First-principles data

r2SCAN+rVV10 run on CuKPt (space group #129) finished: net magnetization = 0.00 Bohr magnetons per atom
EAM (force field) run on Pd₇Ti (space group #225), +1.5% (001) biaxial strain (remark: without LO-TO splitting) finished: maximum zone-center phonon frequency (no LO-TO splitting) = 269 cm^-1
r²SCAN run on MoTi₄ (space group #87) finished: net magnetization = 0.00 Bohr magnetons per atom
r²SCAN run on HfOZr₂ (space group #52) finished: number of electrons in occupied 5d states per Hf atom = 2.8, Hf 5d-band center vs. EF (occupied states) = -1.82 eV, number of electrons in occupied 4d states per Zr atom = 2.9, Zr 4d-band center vs. EF (occupied states) = -1.71 eV, number of electrons in occupied 2p states per O atom = 4.8, O 2p-band center vs. EF (occupied states) = -7.23 eV
PET-OMat-S (machine-learned potential) run on wurtzite-derived Mg₂N₃P, +1% (100) biaxial strain finished: elastic strain energy = 1.806 meV atom⁻¹, ⟨σ∥⟩ (tension positive) = 2.658 GPa
r²SCAN run on Hf3FeSn (space group P21/m) finished: highest spin moment in any atom-centred sphere = 1.44 μB
r2SCAN+rVV10 run on PPtSe₄ (space group #12) finished: electric field gradient (EFG) Vzz at phosphorus nuclei = -2.28 ×10²¹ V/m², EFG asymmetry parameter η at the P site = 0.75
r²SCAN run on CuO₃Sr₂ (space group #71), -1.5% (100) biaxial strain finished: cell volume per atom = 14.3 Å^3/atom [measured: unstrained CuO3Sr2 (Immm): volume = 14.54 Å³/atom (diffraction)]